DFT (PBEsol) run on PdNiAuIn (Pmmm), biaxially strained by -1% in the (001) plane finished: calculated VBM–CBM gap = 0.00 eV
HSE06 hybrid DFT run on Ba3HfZr2P6 (C2/m) finished: calculated VBM–CBM gap = 0.00 eV
HSE06 hybrid DFT run on Y2CuAl3 (P63/mmc), (10-10) surface, 9.5 Å film finished: calculated VBM–CBM gap = 0.00 eV
HSE06 hybrid DFT run on BaSrAl4O8 (Imm2) finished: calculated VBM–CBM gap = 6.13 eV
HSE06 hybrid DFT run on La3PI3 (I4132) finished: calculated VBM–CBM gap = 0.00 eV
r2SCAN+SOC run on KHgSb (P63/mmc) finished: calculated VBM–CBM gap = 0.18 eV; vs experimental value: band gap = 0.2 eV (roughly, an indirect gap, at 10 K, by angle-resolved photoemission, on a single crystal)
r2SCAN meta-GGA run on CuPdO3 (Cmc21) finished: calculated VBM–CBM gap = 0.00 eV
r2SCAN+rVV10 run on Cu2PtF6 (C2/c) finished: calculated VBM–CBM gap = 0.00 eV
r2SCAN meta-GGA run on BaMg6Ag2 (P4/mmm) finished: calculated VBM–CBM gap = 0.00 eV
r2SCAN meta-GGA run on ZnWO4 (P2/c) finished: calculated VBM–CBM gap = 3.30 eV
r2SCAN+rVV10 run on ZnMoN2 (P63mc), biaxially strained by +1% in the (10-10) plane finished: calculated VBM–CBM gap = 0.00 eV
DD-r2SCANH run on TiP2S6 (Fdd2) finished: calculated VBM–CBM gap = 2.81 eV
revPBE0 run on Na2La2SbCl5 (I4/mmm), P = 2 GPa finished: calculated VBM–CBM gap = 0.85 eV
HSE06 hybrid DFT run on DyH2Br (R-3m) (remark: 4f levels left out) finished: calculated VBM–CBM gap = 2.39 eV
HSE06 hybrid DFT run on CaV0.5Fe0.5O3 (Pnma), random alloy finished: calculated VBM–CBM gap = 1.87 eV
HSE06 hybrid DFT run on Bi2ZnF11 (Ibam) finished: calculated VBM–CBM gap = 0.00 eV
HSE06 hybrid DFT run on KBa2P5 (Cmc21) finished: calculated VBM–CBM gap = 1.15 eV
HSE06 hybrid DFT run on In2HfI6 (R-3) finished: calculated VBM–CBM gap = 2.47 eV
HSE06 with spin-orbit coupling run on ScGaO3 (Pnma) finished: calculated VBM–CBM gap = 5.39 eV
DD-r2SCANH with spin-orbit coupling run on K4MnGa3O8(OH)4 (P-4) finished: calculated VBM–CBM gap = 3.63 eV
HISS run on InGaAsSb (Pmm2) finished: calculated VBM–CBM gap = 0.67 eV
HSE06 hybrid DFT run on Zr4CoRh5Sn4 (Pm) finished: calculated VBM–CBM gap = 0.00 eV
HSE06 hybrid DFT run on Ba3Gd4O9 (R32) finished: calculated VBM–CBM gap = 4.60 eV
GW (G₀W₀@r2SCAN) run on BaSrTa2O7 (Immm) finished: calculated VBM–CBM gap = 4.22 eV
HSE06 hybrid DFT run on SrLaAgTe3 (Cmcm) finished: calculated VBM–CBM gap = 1.55 eV
an optimally tuned hybrid with spin-orbit coupling run on MgZnGe2As4 (I-4) finished: calculated VBM–CBM gap = 1.17 eV
HSE06 hybrid DFT run on LuSeBr (Pmmn) finished: calculated VBM–CBM gap = 3.12 eV
DFT (PBEsol) run on CdZn4SSe4 (R3m) finished: calculated VBM–CBM gap = 0.78 eV
r2SCAN meta-GGA run on Sr4PbO5 (I4) finished: calculated VBM–CBM gap = 3.15 eV
r2SCAN meta-GGA run on Ti6Sn7O26 (P21) finished: calculated VBM–CBM gap = 1.94 eV
PBEsol+DMFT run on Mn2As2O7 (manganese pyroarsenate) (C2/m) (remark: not the ground state) finished: calculated VBM–CBM gap = 3.33 eV
mBEEF run on VNIBr3 (P-1) finished: calculated VBM–CBM gap = 1.18 eV